Task: estimate the PBE+D3(BJ) result for a 2D sheet of Bi2Te3 [R-3m, #166] (2-layer).
Answer: cleavage energy 0.46 J/m²

Task: estimate the DFT (r2SCAN) result for B2CLaPt2 [I4/mmm, #139].
Answer: bulk modulus 202 GPa

Task: estimate the hybrid DFT (HSE06) result for BiBrMgS2 [C2/m, #12].
Answer: theoretical band gap 3.03 eV

Q: What does DFT (r2SCAN) give for CuPb3Zr5 [P63/mcm, #193]?
A: The volume is 21.8 Å³ per atom.

Task: estimate the hybrid DFT (HSE06) result for Zn2ThSiN4 [I-42m].
Answer: energy of formation -0.88 eV per atom

Q: What does DFT (r2SCAN) give for GeLaPd [I41md, #109]?
A: The volume is 23.2 Å³ per atom.

Q: What does vdW-DF2 give for CdCl4K2 [I4/mmm, #139]?
A: The elastic Debye temperature is 180.6 K.

Task: estimate the SevenNet-l3i5 (machine-learned potential) result for CTaW [R3m, #160].
Answer: lowest optical phonon at the zone centre (negative if imaginary) 106.0 cm⁻¹

Task: estimate the r²SCAN+rVV10 result for B6CuS2Si [C2/m, #12].
Answer: density 3.17 g/cm³ and cohesive energy 5.47 eV/atom

Task: estimate the DFT (r2SCAN) result for LaY [Pmmn].
Answer: density 5.37 g/cm³, cohesive energy 3.97 eV/atom and states at Fermi level 1.481 per eV per atom

Task: estimate the DFT (r2SCAN) result for the (11-21) surface of ThAu2 [P6/mmm].
Answer: surface energy 1.36 J/m²

Q: What does r²SCAN+rVV10 with independent particles and HSE06's gap, where absorption reaches 1 per μm give for Br2NbO [C2, #5] (remark: by direct transitions alone, 0.33 eV above the indirect gap)?
A: The photon energy at which absorption reaches 1 per μm is 2.11 eV.

Task: estimate the DFT (r2SCAN) result for tetragonal Na3PS4 [P-421c, #114].
Answer: net moment 0.00 μB per atom

Q: What does PET-OMAD-S (machine-learned potential) give for C2Hf2NTi [P3m1, #156]?
A: The shear modulus (Hill average) is 172.9 GPa, the Young's modulus (Hill average) is 418.1 GPa, the elastic constant C11 is 463.6 GPa, the elastic constant C12 is 121.1 GPa, the elastic constant C13 is 136.7 GPa and the elastic constant C33 is 438.9 GPa.

Task: estimate the r²SCAN+rVV10 with independent particles and HSE06's gap result for HNiRbSe2 [P21/m, #11] (gap: HSE06, wavelength: 510, thickness: 500).
Answer: spread of the onset of absorption between polarisations 0.18 eV, absorption coefficient at 510 nm 1.66 per μm, limiting solar efficiency of a film 500 nm thick 15.1 % and electronic permittivity by independent particles 5.07

Task: estimate the DFT (r2SCAN) result for AlGeLa [P-6m2, #187].
Answer: theoretical band gap 0.00 eV
Measurements on AlGeLa (I41md) find a band gap of 0 eV (a metal, no gap).

Q: What does hybrid DFT (HSE06) give for K3O4Ta [C2/m, #12]?
A: The theoretical band gap is 5.57 eV.

Q: What does r²SCAN, with a core hole give for Al2Cl2Te4Zr [P-3m1, #164] (element: Te)?
A: The mean Te 3d5/2 binding energy with a core hole is 573.23 eV and the range of the Te 3d5/2 binding energies over the sites is 2.28 eV.

Q: What does r²SCAN+rVV10 give for Cl6GeK2 [P-3m1, #164]?
A: The volume is 25.3 Å³ per atom.

Task: estimate the DFT (r2SCAN) result for AlGeRu2 [Fm-3m, #225].
Answer: density 9.44 g/cm³, cohesive energy 5.52 eV/atom and states at Fermi level 0.462 per eV per atom

Task: estimate the DFT (r2SCAN) result for Pt4Cu3In [Im-3m].
Answer: volume 14.4 Å³ per atom

Q: What does DFT (r2SCAN) give for ordered W0.5Mo0.5Ge0.5Si0.5 [P3m1, #156]?
A: The lowest optical phonon at the zone centre (negative if imaginary) is 164.5 cm⁻¹, the resistivity from phonons at 300 K (in the basal plane) is 25.26 μΩ cm, the resistivity from phonons at 300 K (along c) is 11.69 μΩ cm, the electron-phonon coupling constant λ is 0.236 and the electrons' mean free path at 300 K is 11.79 nm.

Q: What does optB86b-vdW give for LaPRu2Si [I4mm, #107]?
A: The density is 7.72 g/cm³, the energy above competing phases is -32 meV/atom and the states at Fermi level is 0.48 per eV per atom.

Task: estimate the DFT (PBEsol) result for B1 MgO (under biaxial strain of -1.5% in the (001) plane).
Answer: longitudinal speed of sound in a polycrystal 9.757 km/s, transverse speed of sound in a polycrystal 6.026 km/s and elastic Debye temperature 945.1 K
When MgO (periclase, Fm-3m) is measured, the transverse speed of sound is 6.05 km/s (298 K, isotropic aggregate (VRH)). When unstrained MgO (Fm-3m) is measured, the Debye temperature is 946 K (limit as T approaches 0 K). When unstrained MgO (rock salt, Fm-3m) is measured, the longitudinal speed of sound is 9.696 km/s (293 K, Hill average of single-crystal constants, resonance).